Calculated properties

| Formula | Space group | Case | Method | Remark | Result | experiment |
|---|---|---|---|---|---|---|
| intermetallic Ti2Bi | I4/mmm | pressure: 6 GPa | PET-OMat-S (machine-learned potential) | - | average volume per atom 19 Å^3/atom | - |
| tantalum vanadium cobalt antimonide Ta5VCoSb | Pmm2 | - | PBEsol | - | DOS within ~0.2 eV of EF 1.212 states/eV per atom; spin polarization P close to the Fermi level 21.42 %; G_VRH 81.38 GPa; aggregate Young's modulus Y (VRH) 215.5 GPa; maximum spin magnetic moment on a single atom 0.687 μ_B; νH 0.324 | - |
| Fm-3m TiC(100) on Fm-3m BaTe(100) | - | - | r2SCAN+rVV10 | this method failed a lab check: work of separation | work of separation per unit area 0.57 J/m^2 | - |
| HfMnIr2 | Fm-3m | Rh substituting for Ir, 1 in 16 | PBEsol | - | DOS within ~0.4 eV of EF 0.419 states/eV per atom; spin polarization P close to the Fermi level -14.82 %; net spin magnetization integrated over the cell 38.84 μ_B; maximum spin magnetic moment on a single atom 3.874 μ_B | - |
| CuAl5Po8 | C2 | - | r2SCAN+rVV10 | - | enthalpy of formation -0.2 eV atom⁻¹ | - |
| RhSb2 | P21/c | - | r²SCAN | - | main component Vzz of the EFG tensor at Rh 4.85 ×10²¹ V/m²; asymmetry parameter η of the Rh EFG tensor 0.89 | - |
| intermetallic Ba2CaAg3Sn4 | P-4m2 | - | r²SCAN | - | average QTAIM charge of Ba 1.27 e; average QTAIM charge of Ca 1.35 e; average QTAIM charge of Ag -0.56 e; average QTAIM charge of Sn -0.55 e | - |
| lanthanum nickel palladium silicide La2Ni3PdSi4 | P-4m2 | - | r²SCAN | - | interband imaginary permittivity ε″ at 0.5 eV 54; interband imaginary permittivity ε″ at 0.75 eV 38; interband imaginary permittivity ε″ at 1 eV 25; interband imaginary permittivity ε″ at 1.25 eV 21; interband imaginary permittivity ε″ at 1.5 eV 16; interband imaginary permittivity ε″ at 2 eV 13 | - |
| SnO2(101) (P42/mnm) on top of BaSb2O6(11-20) (P-31m) | - | - | r2SCAN+rVV10 with HSE06 band edges | - | valence band discontinuity ΔEv (positive if higher in SnO2) 1.14 eV; conduction band discontinuity ΔEc (positive if higher in SnO2) -0.875 eV | - |
| Co(OH)F | R3m | - | r2SCAN+U+rVV10 | - | minimum oxygen–hydrogen bond distance d_min 0.98 angstrom; minimum hydrogen–fluorine bond distance d_min 1.70 angstrom; minimum cobalt–oxygen bond distance d_min 2.03 angstrom | - |
| PbSO3 | Pnma | - | r²SCAN | - | average volume per atom 15 Å^3/atom | PbSO3 (P21/m): volume 14.77 Å³/atom (diffraction) |
| Cr(SH)S | Pnma | - | r2SCAN shifted to the HSE06 gap | - | calculated offset of the absorption onset above the band gap 0.09 eV; energy at which direct absorption first reaches 10 per micrometre 2.44 eV; absorption coefficient at 589 nm from direct transitions 2.8 per μm; maximum theoretical PV efficiency for a 0.5-micrometer-thick absorber (direct absorption only) 23.4 % | - |
| intermetallic RhCoPtAl | Pmmm | ferromagnetic alignment | PBEsol | - | length of lattice vector a 3.517 angstrom; b-axis length 3.804 angstrom; c 3.871 angstrom; volumetric mass density 12.31 g/cc; mean distance to the closest neighbouring atom 2.590 angstrom | - |
| Sr2ScAlS5 | Cmc21 | - | r²SCAN | - | highest electromechanical coupling k² in the thickness-shear mode 0.5 %; max. e31,f (clamped film) 0.18 C/m2; maximum energy harvesting figure of merit 0.28 GPa | - |
| CuSbF7 | Imma | - | r2SCAN and HSE06 | - | vibrational frequency with the highest IR intensity 591 1/cm; absolute infrared intensity of the most intense band 483 km/mol; infrared intensity sum 1772 km/mol; wavenumber of the highest-lying longitudinal polar phonon 727 1/cm | - |
| intermetallic WPd3Cu2 | P4/mmm | biaxial ε∥ = -2%, (001) plane | r²SCAN | - | average volume per atom 14 Å^3/atom | - |
| CuIn2AsTe2 | I-4m2 | - | r2SCAN+rVV10 | - | average linear thermal expansion coefficient at 100 K 4.2 ×10⁻⁶ K⁻¹; average linear thermal expansion coefficient at 200 K 6.6 ×10⁻⁶ K⁻¹; average linear thermal expansion coefficient at room temperature 7.2 ×10⁻⁶ K⁻¹; average linear thermal expansion coefficient at 400 K 7.4 ×10⁻⁶ K⁻¹; average linear thermal expansion coefficient at 500 K 7.5 ×10⁻⁶ K⁻¹; average linear thermal expansion coefficient at 700 K 7.6 ×10⁻⁶ K⁻¹ | - |
| intermetallic CaNiGa2 | Cmcm | - | r²SCAN | - | energy below which phonons contribute half of the electrical resistivity at 77 K 13 meV | - |
| cobalt ultraphosphate | P21/c | - | r2SCAN+U | - | Curie–Weiss temperature -2.0 K | - |
| GdTa3O9 | C2/m | - | r²SCAN | - | hole effective mass at 3° from [101] 0.75 m_0; hole effective mass along b 4.5 m_0; hole effective mass at 27 degrees from the crystallographic c direction 6.2 m_0 | - |
| intermetallic Ti2Pd9Bi | P4/mmm | - | r²SCAN | - | unscreened Drude plasma frequency ħω_p 2.48 eV; minimum Drude plasma frequency over polarization directions 1.74 eV; solar absorptance at zero transmittance 37 %; T_vis of a 10 nm film 11 %; width of the energy range where the principal components of Re ε differ in sign 0.00 eV; average interband ε₂ between 800 and 2500 nm 47 | - |
| ordered BeSn0.5Si0.5As2 | I-4 | - | r²SCAN | - | vibrational Helmholtz free energy at 50 K 49 meV/atom; vibrational Helmholtz free energy at 100 K 47 meV/atom; vibrational Helmholtz free energy at 200 K 34 meV/atom; vibrational Helmholtz free energy at 298 K 11 meV/atom; vibrational Helmholtz free energy at 600 K -96 meV/atom; vibrational Helmholtz free energy at 1000 K -296 meV/atom | - |
| Li2B6O9F2 | Cc | p-type transport | r2SCAN + spin-orbit coupling | The holes are so heavy that they may hop rather than move in bands, which the calculation assumes | 900 K Seebeck coefficient when doped to 1e+18 carriers per cubic centimeter 794 μV K⁻¹; 900 K Seebeck coefficient when doped to 1e+19 carriers per cubic centimeter 596 μV K⁻¹; 900 K Seebeck coefficient when doped to 1e+20 carriers per cubic centimeter 397 μV K⁻¹; 900 K Seebeck coefficient when doped to 1e+21 carriers per cubic centimeter 196 μV K⁻¹ | - |
| α-Bi(SeO3)Cl | - | n-type conduction | HSE06 + spin-orbit coupling | - | maximum S²σ/τ at room temperature 8.7 ×10¹⁰ W/(m K² s); maximum S²σ/τ at 600 K 15 ×10¹⁰ W/(m K² s) | - |